At the MACE-MPA-0 (machine-learned potential) level, HfCoZn in Cmcm, orthorhombic shows a frequency of the lowest Γ-point optical mode (negative values denote imaginary frequencies) of 114.2 1/cm.
According to r2SCAN+rVV10 shifted to the HSE06 gap, Ba4BiAsCl2 in P2/m, monoclinic has a calculated absorption onset relative to the band gap of 0.11 eV, a photon energy at which the direct absorption coefficient reaches 10 μm⁻¹ of 1.94 eV, an absorption coefficient at 589 nm from direct transitions of 12 per μm and a photovoltaic efficiency limit of a 0.5 μm film from direct optical transitions of 29.6 %.
According to DFT (LDA), FeB in P-6m2, hexagonal (+1.5% [1-100] uniaxial strain) has a calculated E_gap of 0.0 eV. In experiments on unstrained FeB (Pnma), the band gap is 0 eV (a metal, no gap).
At the DFT-r2SCAN level, VMnRh6 in P4/mmm, tetragonal shows a number of 3d electrons per vanadium atom in filled states of 3.7, a normalized first moment of the occupied V 3d projected density of states about EF of -2.37 eV, a number of 3d electrons per manganese atom in filled states of 5.5, a normalized first moment of the occupied Mn 3d projected density of states about EF of -2.84 eV, a number of 4d electrons per rhodium atom in filled states of 8.2 and a normalized first moment of the occupied Rh 4d projected density of states about EF of -2.98 eV.
At the r2SCAN+rVV10 level, Y3Se2S2 in C2/m, monoclinic shows a ρ × λ (worst axis) of 44.0 ×10⁻¹⁶ Ω m².
According to r2SCAN+rVV10, NaLi3TiSe4 in P-43m, cubic has a calculated Eg (direct) of 2.67 eV.
According to DFT-HSE06, CsCm2Ti2NbO10 in Cm, monoclinic has a calculated E_gap of 3.1 eV.
At the r2SCAN+rVV10 with HSE06 band edges level, V_{Mg} in ordered MgTe0.25Se0.75 in R3m, rhombohedral (under growth conditions most conducive to the defect, on the 3a site at (0, 0, 0)) (remark: further charges may be stable) shows a formation energy (EF = Eg/2) of 0.98 eV.
According to DFT-r2SCAN, NiGeP3 in Cc (remark: metallic, and in good metals electrons carry most of the heat) has a B/G of 1.69, a longitudinal wave velocity of 6.55 km/s, a speed of sound (transverse waves) of 3.77 km/s, a mean sound velocity vm of 4.19 km/s, a Debye temperature (ΘD) of 495 K and a minimum phonon thermal conductivity of 1.2 W/mK.
At the DFT-r2SCAN level, ErPt3/Ga2AsP(110) shows an areal energy density of the interface of 0.49 J m-2.
At the r2SCAN+rVV10 level, K2HgSnTe4 in I-42m, tetragonal shows a number of 5p electrons per tin atom in filled states of 2.3, a number of 5s electrons per tellurium atom in filled states of 1.8, an occupied Te 5s band centre relative to the VBM of -10.33 eV, a number of 5p electrons per tellurium atom in filled states of 4.7 and an occupied Te 5p band centre relative to the VBM of -1.57 eV.
At the DFT-HSE06 level, CaHgSn in P63/mmc, hexagonal (remark: doubtful: it relaxed to a cell whose proportions differ from the given one's by over 8%) shows a formation enthalpy of -0.5 eV/atom.
According to r2SCAN+rVV10, β-GaO(OH) in Pmn21, orthorhombic has a volume per atom of 8 Å³/atom. Experimentally, GaO(OH) (Pnma) has a volume of 8.21 Å³/atom (303 K, diffraction).
According to DFT-r2SCAN, Y2HfIr4Ge3 in P-4m2 has a partial DOS of Y 4d states at EF per eV and Y atom of 0.48, a partial DOS of Hf 5d states at EF per eV and Hf atom of 0.53, a partial DOS of Ir 5d states at EF per eV and Ir atom of 0.30, a partial DOS of Ge 4s states at EF per eV and Ge atom of 0.034 and a partial DOS of Ge 4p states at EF per eV and Ge atom of 0.28.
According to DFT-r2SCAN, CaPdF4 in I4/mcm, tetragonal has an avg. on-site spring constant k of Ca of 124 N/m, an avg. on-site spring constant k of Pd of 367 N/m and an avg. on-site spring constant k of F of 119 N/m.
According to DFT-r2SCAN, La6NiRhIr2 in R3 has a DOS at the Fermi level (SOC included) of 0.71 per eV per atom and an E_coh (SOC) of 5.14 eV/atom.
At the DFT-r2SCAN level, BaAu2Ga5 in Immm shows a calculated fundamental gap including spin–orbit effects of 0.00 eV.
At the DFT-HSE06 level, Ta7Mo in Cmmm, orthorhombic shows a calculated E_gap of 0.0 eV.
According to PET-OMAD-S (machine-learned potential), Lu5ScBi3Te3 in Cm, monoclinic has a volume per atom of 28 Å³/atom.
According to AMSET without the carriers' screening of phonons (r2SCAN's bands fitted to HSE06's, with spin-orbit coupling), CsGaS2-mC16 has a μn at 600 K from AMSET of 9 cm²/(V s), a maximum n-type power factor at 600 K (AMSET) of 3.6 μW/(cm K²), a S (AMSET, ne = 10¹⁹ cm⁻³, T = 600 K) of -320 uV/K, a maximum n-type thermoelectric figure of merit at 600 K for an assumed κL of 0.17, an electron mobility μe at 600 K along the second-highest-mobility axis (AMSET) of 9 cm²/(V s) and a Fröhlich scattering rate for electrons in the pristine material at 600 K of 444.4 per ps.
According to r2SCAN+rVV10, Pnma Ca2Si(001) on Fm-3m Li2Te(111) has a work of separation of 0.886 J m-2, a smallest cross-interface atomic separation of 2.66 Å and a dipole potential step across the interface of -0.0369 eV.
According to r2SCAN + SOC, beta-TeI has a valence-band spin splitting of 0.00 meV, a valence-band spin-splitting coefficient α of 0.00 eV Å, a spin splitting of the conduction band of 0.00 meV and a spin-splitting coefficient α for conduction electrons of 0.00 eV Å.
According to r2SCAN+rVV10, Sr4Sb2N in I4/mmm, tetragonal has a Drude plasma frequency of 2.14 eV, an RMS Fermi velocity of 3.30 ×10⁵ m/s, a figure of merit ρ0λ of 37.1 ×10⁻¹⁶ Ω m², a minimum plasma frequency of 1.49 eV, a Drude plasma energy (maximum over directions) of 2.41 eV and a ρλ product along the best axis of 29.8 ×10⁻¹⁶ Ω m².
At the r2SCAN+rVV10 with HSE06 band edges level, a tetragonal HgCdTe2(100) [zincblende (110)]/rhombohedral Ba3As2O8(01-12) heterostructure shows a valence band offset ΔEv (positive if lower in Ba3As2O8) of 2.76 eV and a conduction band offset ΔEc (positive if lower in Ba3As2O8) of -3.07 eV.
According to r2SCAN+rVV10 with HSE06 band edges, a monoclinic SrNb2O6(010)/orthorhombic Sb2S3(100) heterostructure has a valence band offset ΔEv (positive if lower in Sb2S3) of -2.17 eV and a conduction band offset ΔEc (positive if lower in Sb2S3) of 0.56 eV.
According to r2SCAN shifted to the HSE06 gap, NH4Ho(SO4)2·H2O in P21/c, monoclinic (remark: 4f levels left out) has a photon energy at which the direct absorption coefficient reaches 1 μm⁻¹ of 7.99 eV, a calculated absorption onset relative to the band gap of 0.40 eV, a photon energy at which the direct absorption coefficient reaches 10 μm⁻¹ of 8.42 eV, an absorption coefficient at 589 nm from direct transitions of 0.00 per μm and a photovoltaic efficiency limit of a 0.5 μm film from direct optical transitions of 0.0 %.
At the DFT-HSE06 level, Zr_{Tm} in Tm3B5O12 in Pmna, orthorhombic (crystallographic site 4e, x/a = 0.13, y/b = 0, z/c = 0) (remark: 4f levels left out) shows a donor level (+1/0) above Ev of 4.83 eV and a donor level (+1/0) below Ec of 2.34 eV.
At the r2SCAN+rVV10 level, Rb3Li2PbCl9 in P-3m1, trigonal shows a mh (∥ ab) of 2.0 m₀ and a hole effective mass along the c axis of 36 m₀.
According to DFT-r2SCAN, Rb3H3P2O8 in C2/m, monoclinic has a m* of holes at 2° from the a-axis of 6.2 m₀, an effective mass of holes in the b direction of 7.3 m₀ and a mh at 2° to the (001) plane normal of 7.4 m₀.
According to DFT-r2SCAN, Y4N2Te2S in C2/m has an energy above the convex hull of 37 meV atom⁻¹, a cohesive energy (E_coh) of 5.65 eV/atom, a D_calc of 5.31 g cm⁻³ and a heat of formation with spin-orbit effects included of -1.920 eV/atom.
At the DFT-r2SCAN level, Ti3RuRh2 in P4/mmm, tetragonal shows a partial DOS of Ti 3d states at EF per eV and Ti atom of 1.04, a partial DOS of Ru 4d states at EF per eV and Ru atom of 0.34 and a partial DOS of Rh 4d states at EF per eV and Rh atom of 0.78.
According to DD-RSH-CAM, H_{i} in AgCu2PSe4 in I-42m, tetragonal has a transition level (+1/−1) above Ev of 0.97 eV and a transition level (+1/−1) below Ec of 0.60 eV.